Simulation summary

## FeO (I41/acd)
r2SCAN+U results
maximum local magnetic moment: 3.38 μB
spontaneous magnetization: 0.00 T
energy by which FM order is favored over the best competing order: -74 meV per magnetic atom
experiment: FeO (Fm-3m): ordered moment = 4.03 μB (for Fe, for the composition Fe₀.₉₉O, at 8 K, by neutron diffraction, on a powder)